Calculated properties

With r²SCAN+rVV10, we obtain for Li₂CN₂(101) deposited on CaIn₂P₂(0001) a work of separation (WoS) of 0.664 J/m^2, a shortest interfacial contact distance of 2.29 angstrom and an interfacial dipole energy of -2.17 eV. With r2SCAN, we obtain for AuAgCs₂Br₂Cl₄ (No. 139) a bandgap (r2SCAN, SOC not included) of 0.47 eV. With r2SCAN, we obtain for Al₆CrHf (No. 123) a Vzz(Hf) of -1.23 ×10²¹ V/m², an asymmetry parameter of the electric field gradient at Hf of 0.00, a Hf quadrupolar coupling magnitude of 100 MHz, a highest NQR transition frequency for Hf of 21.5 MHz, a Vzz(Cr) of 0.49 ×10²¹ V/m² and an asymmetry parameter of the electric field gradient at Cr of 0.00. Calculations on Sn₂GeSi₂ (No. 166) with HSE06 (remark: doubtful) yield a calculated electronic band gap of 0.27 eV. Calculations on the point defect Agᵢ in ZrO₂ (No. 137) (at the chemical potential limit most favorable to the defect) with r²SCAN with HSE06 band edges (remark: further charges may be stable) yield a formation energy E_f of the defect with charge +2 for a Fermi level at the top of the valence band of 0.52 eV, a formation energy E_f of the defect with charge +1 for a Fermi level at the top of the valence band of 2.04 eV, a formation energy E_f of the defect with charge 0 for a Fermi level at the top of the valence band of 7.26 eV and a formation energy E_f of the defect with charge -1 for a Fermi level at the top of the valence band of 12.16 eV. With HSE06, we obtain for the point defect As_Si in Be₂GeSiP₄ (No. 82) a trap level Et − Ev (+1/0) of 1.51 eV and a donor ionization energy (+1/0) of 0.07 eV. With DD-RSH-CAM, we obtain for interstitial H in LiCuCO3 (P21/c) a trap level Et − Ev (+1/0) of 0.51 eV, a donor ionization energy (+1/0) of 5.02 eV, an acceptor ionization energy (0/-1) of 3.20 eV and a trap depth Ec − Et (0/-1) of 2.33 eV. Calculations on ZnS (No. 156) (biaxially strained by +2% in the (10-10) plane, cell otherwise fixed) with PBEsol yield a min. optical phonon freq. at Γ (imag. as negative) of 27.45 1/cm. Calculations on In₉Rh₂ (No. 14) with r2SCAN yield a N_4d(EF) of Rh in states/(eV·Rh atom) of 0.33, a N_5s(EF) of In in states/(eV·In atom) of 0.076 and a N_5p(EF) of In in states/(eV·In atom) of 0.21. Calculations on positive charge carriers (holes) in Al₈SbAs₇ (No. 216) with r²SCAN + SOC yield a maximum S²σ/τ at 300 K of 6.6 ×10¹⁰ W/(m K² s), a maximum S²σ/τ at 600 K of 23 ×10¹⁰ W/(m K² s) and a maximum S²σ/τ at 900 K of 40 ×10¹⁰ W/(m K² s). With r²SCAN + SOC, we obtain for holes in open-framework Si (Si24) (Cmcm) (remark: The undoped crystal's own electrons and holes change the coefficient by 10 μV/K or more up to 10¹⁹ per cm³ at 900 K, and the second set's often at heavier doping and lower temperature too. Those values hang on the gap, and on giving electrons and holes the same relaxation time. r2SCAN usually makes a gap too narrow. HSE06 gives these bands a gap of 1.03 eV) a thermoelectric power (TEP) at 300 K with doping of 1e+18 per cubic centimetre of 398 μV/K, a thermoelectric power (TEP) at 300 K with doping of 1e+19 per cubic centimetre of 208 μV/K and a thermoelectric power (TEP) at 300 K with doping of 1e+20 per cubic centimetre of 65 μV/K. With r²SCAN+rVV10, we obtain for C₆H₂₄F₂N₁₂O₁₀P₂ (No. 1) a calculated electronic band gap of 5.23 eV. With r²SCAN+rVV10, we obtain for PaRa₂As₃ (No. 12) an E_above_hull of 0.0 meV/atom, an E_coh of 4.47 eV per atom, a crystallographic density Dx of 7.48 g/cm3 and a spin-orbit-corrected formation energy per atom of -1.256 eV per atom. Calculations on NbIrIn (P-62m) with r2SCAN yield a ρ × λ (worst axis) of 42.4 ×10⁻¹⁶ Ω m². With r²SCAN + SOC, we obtain for Ir₅Fe₂Mn (No. 55) an orbital magnetic moment of manganese with spins along the a axis of 0.065 Bohr magnetons, a manganese orbital moment m_orb for S ∥ c of 0.086 Bohr magnetons and an iron orbital moment m_orb for S ∥ c of 0.085 Bohr magnetons. With r2SCAN, we obtain for Mn₂GeAs (No. 187) a magnetization M of 1.66 μ_B/atom. Calculations on Zn4HfGeO8 (C2/m) with r2SCAN yield an electron effective mass of 0.30 m_e. With r²SCAN+rVV10, we obtain for ThRa₂S₄ (No. 55) a minimum thorium–sulfur bond distance d_min of 2.73 angstrom and a minimum radium–sulfur bond distance d_min of 3.19 angstrom. Calculations on Al₃N₂As (No. 156) with PBEsol yield a density of electronic states g(E) within roughly 0.2 eV on either side of the Fermi level of 0.197 states/eV per atom. With r²SCAN+U, we obtain for Nb₂FeBa₃O₉ (No. 164) a magnetization M of 0.00 μ_B/atom. Calculations on the (010) surface plane of NbLaO₄ (No. 36) (14.6 Å thick film) with HSE06 yield a calculated minimum direct band gap of 4.612 eV. When bulk NbLaO4 (monoclinic fergusonite, C2/c) is measured, the band gap is 4.35 eV (powder, UV-vis diffuse reflectance). Calculations on TaFeP (Pnma) with r²SCAN + SOC (remark: The undoped crystal's own electrons and holes change the coefficient by 10 μV/K or more up to 10²¹ per cm³ at 300 K, up to 10²¹ at 600 K and up to 10²¹ at 900 K, and the second set's often at heavier doping and lower temperature too. Those values, of which some even have their sign reversed, hang on the overlap, and on giving electrons and holes the same relaxation time. r2SCAN can close a real gap. HSE06 gives these bands no gap) yield an undoped electrical conductivity over relaxation time at 300 K of 65 ×10¹⁸ per Ω m s, an undoped electrical conductivity over relaxation time at 600 K of 65 ×10¹⁸ per Ω m s and an undoped electrical conductivity over relaxation time at 900 K of 66 ×10¹⁸ per Ω m s. Calculations on AgAuSr₂ (No. 123) with PET-OMAD-S (machine-learned potential) yield a min. optical phonon freq. at Γ (imag. as negative) of 58.25 1/cm. Calculations on the Ga₀.₁₂₅Al₀.₈₇₅P–Ga₀.₇₅Al₀.₂₅P heterointerface on a (110) AlP substrate with HSE06 + SOC yield an Ec(second layer) - Ec(first layer) of 0.375 eV, an Ev(first layer) - Ev(second layer) of -0.392 eV, a calculated band gap of the first layer of 2.24 eV and a calculated band gap of the second layer of 2.23 eV.